r2SCAN predicts that YAlWO6 (space group P-31c) has an average phonon frequency of the Y atoms of 163 cm-1, an average phonon frequency of the Al atoms of 408 cm-1, an average phonon frequency of the W atoms of 189 cm-1 and an average phonon frequency of the O atoms of 475 cm-1.
PET-OMat-S+D3(BJ) (machine-learned potential) predicts that MgAs2 (space group I4_122) has a wavenumber of the lowest-lying optical phonon at the Brillouin zone centre (negative if imaginary) of 62.42 cm-1, a directionally averaged lattice thermal conductivity κL at 300 K of 3.522 W/m-K, a basal-plane (⊥ c) lattice thermal conductivity at T = 300 K of 2.984 W/m-K, a κph ∥ c at 300 K of 4.598 W/m-K and an isotopically pure lattice thermal conductivity κ_pure at 300 K, averaged over x, y and z of 3.541 W/m-K.
MACE-MPA-0 (machine-learned potential) predicts that Hf2NbV5S12 (space group P1) (+1.2% biaxial strain parallel to (001)) has a wavenumber of the lowest-lying optical phonon at the Brillouin zone centre (negative if imaginary) of 38.60 cm-1.
r2SCAN+SOC predicts that electrons in B2 RhGa (space group Pm-3m) (remark: The undoped crystal's own electrons and holes change the coefficient by 10 μV/K or more up to 10²¹ per cm³ at 300 K, up to 10²¹ at 600 K and up to 10²¹ at 900 K, and the second set's often at heavier doping and lower temperature too. Those values hang on the overlap, and on giving electrons and holes the same relaxation time. HSE06 gives these bands no gap) has a thermopower S with 1e+18 carriers/cm³ at 900 K of -14 μV/K, a thermopower S with 1e+19 carriers/cm³ at 900 K of -14 μV/K, a thermopower S with 1e+20 carriers/cm³ at 900 K of -14 μV/K and a thermopower S with 1e+21 carriers/cm³ at 900 K of -15 μV/K.
LDA predicts that GePbC (space group I4_1md) (remark: doubtful: the cell's symmetry or starting geometry may have kept it from a lower structure) has a near-Fermi-level density of states (DOS, window half-width ≈ 0.4 eV) of 0.441 states/eV per atom.
r2SCAN predicts that Sc2Ni2Cu (space group Immm) has a reflectance at 450 nm of 55 %, a reflectance at 550 nm of 55 %, a reflectance at 633 nm of 52 % and a reflectance at 650 nm of 52 %.
GW (G₀W₀@r2SCAN) gives RbCuO2 (space group Cmcm) a theoretical band gap Eg of 3.3 eV.
rev-vdW-DF2 predicts that Ti3SeTe5 (space group P3m1) (sheared by +3% between the [1-100] and [11-20] axes) has a near-Fermi-level density of states (DOS, window half-width ≈ 0.2 eV) of 0.494 states/eV per atom, an energy relative to the unstrained structure of 2.590 meV per atom and a shear stress component of 1.038 GPa.
r2SCAN+SOC predicts that electrons in Ca6Ge2O (space group Fm-3m) (remark: The undoped crystal's own electrons and holes change the coefficient by 10 μV/K or more up to 10¹⁸ per cm³ at 600 K and up to 10¹⁹ at 900 K, and the second set's often at heavier doping and lower temperature too. Those values hang on the gap, and on giving electrons and holes the same relaxation time. r2SCAN usually makes a gap too narrow. HSE06 gives these bands a gap of 0.79 eV) has a maximum PF/τ at 600 K with a Seebeck coefficient of at least 100 μV/K in magnitude of 12 ×10¹⁰ W/(m K² s) and a maximum PF/τ at 900 K with a Seebeck coefficient of at least 100 μV/K in magnitude of 28 ×10¹⁰ W/(m K² s).
r2SCAN predicts that LaHfIn6 (space group P4/mmm) has an E_form of -0.4 eV atom⁻¹.
r2SCAN predicts that YbSb2O4Cl (space group P4/mmm) has an abs(m_spin) on Yb (SOC) of 0.84 Bohr magnetons.
r2SCAN+rVV10 predicts that La6AlSe5 (space group C2/m) has a B0 of 67 GPa.
rMS-RPBEl gives CsAsO2 (cesium metaarsenite) (space group P3_121) a theoretical Eg (direct) of 2.786 eV.
r2SCAN+rVV10 gives MgSn4Te5 (space group R-3m) (absolute temperature 300 K) (remark: These force constants put the top of the spectrum at 202 cm⁻¹, where frozen waves give 222, so the fit is doubtful) a frequency at which the normalised accumulated lattice thermal conductivity reaches 50% of 43 cm-1 and a frequency at which the normalised accumulated lattice thermal conductivity reaches 90% of 94 cm-1.
r2SCAN+rVV10 predicts that Cs3Cd2PuCl9 (space group P-3m1) has a magnetic moment per atom of 0.0 μB per atom.
r2SCAN+D3(BJ) predicts that CO2 (space group Pbcn) (remark: doubtful: two programs disagree under rVV10) has a cell volume per atom of 14 Å³ per atom. In experiments on CO2 (Pa-3), the volume is 14.82 Å³/atom (150 K, diffraction).
DD-r2SCANH with spin-orbit coupling predicts that CsSnI3 (cesium tin iodide) (space group Pnma) (based on the r²SCAN-rVV10 crystal structure) (remark: it relaxed far from the starting structure) has a theoretical band gap Eg of 1.0 eV.
HSE06 gives the (20-1) surface of La4Al2O9 (space group P21/c) (ending in AlO2 over La4O5, from the bulk band edges) a surface EA of 0.3 eV.
r2SCAN+rVV10 gives C20H20AsF6O4S12 (space group P-1) an absorption cross section per unit volume of a small sphere in water from 400 to 700 nm of 3.1 μm²/μm³ and an absorption cross section per unit volume of a small sphere in water from 700 to 1350 nm of 1.0 μm²/μm³.
r2SCAN with HSE06 band edges predicts that Li_Zn in NaZnPO4 (sodium zinc phosphate) (space group P2_1/c) (remark: further charges may be stable) has a number of unpaired electrons (q = 0) of 1 and a number of unpaired electrons (q = -1) of 0.00.
DD-RSH-CAM predicts that N_O in K3VO3S (space group P2_1/m) (atomic position 2e: 0.69, 0.25, 0.52) has an acceptor ionization energy (0/−) of 3.00 eV and a (0/−) thermodynamic transition level below the conduction band edge of 3.42 eV.
rev-vdW-DF2 predicts that Sn2SBr2 (space group R-3m) has a cell volume per atom of 30 Å³ per atom.
r2SCAN+rVV10 predicts that WSe2 (tungsten diselenide) (space group P-6m2) has a monolayer electron affinity χ of 3.65 eV, a single-layer thickness (outermost atoms, center to center) of 3.33 angstrom, a monolayer strain on release from the crystal of 0.0 %, a centre-to-centre layer separation in the crystal of 6.78 angstrom and a shortest interatomic distance between layers of 3.76 angstrom.
r2SCAN predicts that Sn-119 Moessbauer spectrometry of Y2GaSn (space group Amm2) has an isomer shift at Sn nuclei (CaSnO3 or SnO2 standard) of 1.78 mm/s, a nuclear quadrupole splitting of Sn of 0.81 mm/s, an EFG Vzz (Sn) of -9.60 ×10²¹ V/m² and a η of the EFG at Sn of 0.34.